chalcopyrite ZnSnAs2: theory against experiment

Lattice constant a
- calculated, BEEF-vdW: 5.984 Å
- calculated, OFR2: 5.824 Å
- calculated, PBEsol: 5.845 Å
- calculated, revPBE+D3: 5.827 Å
- calculated, r2SCAN+rVV10: 5.84 Å
- calculated, PBE: 5.938 Å
- calculated, PBE0: 5.878 Å
- calculated, LDA: 5.782 Å
- calculated, RPBE: 6.006 Å
- calculated, PBE+D3: 5.857 Å
- calculated, r²SCAN: 5.864 Å
- calculated, HSE06: 5.885 Å
- calculated, revPBE: 5.987 Å
- calculated, optB86b-vdW: 5.883 Å
- measured: 5.851 Å (experimental value quoted from earlier work)
- measured: 5.85 Å
- measured: 5.852 Å
- measured: 5.851 Å (chalcopyrite, 298 K)

Melting point
- calculated, PBEsol: 758.1 K
- measured: 1051 K
- measured: 1050 K
- measured: 775 °C, or 1048 K (incongruent)

Heat capacity at 300 K
- calculated, PET-OMAD-S (machine-learned potential): 94.92 J/(K mol ZnSnAs2)
- calculated, r2SCAN+rVV10: 94.8 J/(K mol ZnSnAs2)
- calculated, PBEsol: 94.8 J/(K mol ZnSnAs2)
- measured: 96.4 J/(mol K) (heat capacity)

Lattice constant c
- calculated, r2SCAN+D4: 11.72 Å
- calculated, r²SCAN: 11.77 Å
- calculated, B3LYP: 11.97 Å
- calculated, PBEsol: 11.75 Å
- calculated, rVV10: 12.01 Å
- calculated, LDA: 11.62 Å
- calculated, HSE06: 11.78 Å
- calculated, OFR2: 11.7 Å
- calculated, vdW-DF2: 12.31 Å
- calculated, PBE0: 11.77 Å
- calculated, RPBE: 12.04 Å
- calculated, rev-vdW-DF2: 11.86 Å
- calculated, BLYP: 12.17 Å
- calculated, PBE: 11.92 Å
- measured: 11.704 Å (chalcopyrite, 298 K)
- measured: 11.703 Å (experimental value quoted from earlier work)
- measured: 11.702 Å (diffraction)
- measured: 11.7 Å

Density
- calculated, r²SCAN: 5.48 g/cm³
- calculated, r2SCANh: 5.51 g/cm³
- calculated, PBEsol: 5.526 g/cm³
- calculated, HSE06+D3: 5.68 g/cm³
- calculated, PBE: 5.28 g/cm³
- calculated, r2SCAN+rVV10: 5.55 g/cm³
- calculated, HSE06: 5.44 g/cm³
- calculated, HSEsol: 5.6 g/cm³
- calculated, rev-vdW-DF2: 5.38 g/cm³
- measured: 5.53 g/cm³ (chalcopyrite, pycnometric)
- measured: 5.533 g/cm³ (chalcopyrite, 298 K, X-ray)
- measured: 5.534 g/cm³ (chalcopyrite, X-ray)

Lattice thermal conductivity at 300 K
- calculated, PBEsol: 15.24 W/(m K)
- calculated, r²SCAN: 17.17 W/(m K)
- calculated, Boltzmann equation in r2SCAN: 17.36 W/(m K)
- calculated, r2SCAN+rVV10: 18 W/(m K)
- calculated, PET-OMat-S (machine-learned potential): 12.45 W/(m K)
- calculated, PET-OMat-S+D3(BJ) (machine-learned potential): 14.05 W/(m K)
- calculated, Boltzmann equation in r2SCAN+rVV10: 18.02 W/(m K)
- measured: 5.6 W/(m K) (thermal conductivity, polycrystal, 300 K, flash thermal diffusivity)